orthorhombic Sr₂CaF₆ (Immm, no. 71) by DFT (r2SCAN) → strontium phonon band centre 154 cm-1, calcium phonon band centre 212 cm-1, fluorine phonon band centre 257 cm-1
HfZrMoPt (P4mm) by DFT (r2SCAN) → calculated band gap 0.00 eV
P4/nmm CaHCl(001) on Cmcm SnSe(010) by r2SCAN+rVV10 with HSE06 band edges → Ev(CaHCl) - Ev(SnSe) -2.80 eV, Ec(CaHCl) - Ec(SnSe) 1.63 eV
KDyS2 (R-3m), at 600 K by r2SCAN+rVV10 → κph ∥ a 2.9 W/m-K, lattice thermal conductivity along [010] 2.9 W/m-K, lattice thermal conductivity along the c axis 1.5 W/m-K
monoclinic H₄B₂O₄ (P2₁/c, no. 14) by vdW-DF3-opt2 → average volume per atom 8.6 Å³ per atom [experiment: volume = 8.98 Å³/atom (273 K, diffraction)]
orthorhombic KNdZnTe₃ (Cmcm, no. 63) by hybrid DFT (HSE06) (remark: 4f levels left out) → calculated minimum direct energy gap 2.05 eV
cubic (NH₄)₂SnCl₆ (Fm-3m, no. 225) by r2SCAN + spin-orbit coupling → electronic band gap at the r2SCAN+SOC level 3.01 eV
Ag₂SO₄(011) [Fddd] on Si₃Ge(110) [P-4m2] [diamond structure (100)] by r2SCAN+rVV10 with HSE06 band edges → Ev(Ag₂SO₄) - Ev(Si₃Ge) -2.22 eV, Ec(Ag₂SO₄) - Ec(Si₃Ge) 0.12 eV
monoclinic Na₃PaGe₂Te₆ (C2/m, no. 12) by r2SCAN+rVV10 → number of electrons in occupied 5s states per Te atom 1.7, band center ε_5s − E_VBM of occupied Te states -10.48 eV, number of electrons in occupied 5p states per Te atom 4.5, band center ε_5p − E_VBM of occupied Te states -1.88 eV
orthorhombic Ba₂Au₃Zn₅ (Ibam, no. 72) by DFT (r2SCAN) → ρλ product along the least favorable axis 28.9 ×10⁻¹⁶ Ω m²
orthorhombic UPtGe (Pnma, no. 62) by DFT (r2SCAN) → average volume per atom 20.1 Å³ per atom [experiment: UPtGe (Imm2): volume = 19.36 Å³/atom (diffraction)]
monoclinic Na₆CdSn₂ (C2/m, no. 12), at 2 gigapascals by PBEsol+SOC → density of states within about 0.2 eV of the Fermi energy 0.158 states/eV per atom
double perovskite Ba₂LuSbO₆ (110), 2 O termination above Ba₂LuSbO₂ by DFT (r2SCAN) → outward relaxation of surface O atoms relative to the slab center -0.17 angstrom
TeSe2 (R-3m), Dy on Te's site by r2SCAN+rVV10 with HSE06 band edges (remark: 4f levels left out) → acceptor ionization energy (0/-) 0.00 eV, charge-state transition level (0/-) under the CBM 0.41 eV
cubic SrW₄O₁₂ (Im-3m, no. 229) by r2SCAN+U → average volume per atom 13.4 Å³ per atom
orthorhombic LaRh₂Al₅ (Immm, no. 71) by DFT (r2SCAN) → elastic stiffness constant C44 41.8 GPa, elastic stiffness constant C55 41.7 GPa, elastic stiffness constant C66 67.0 GPa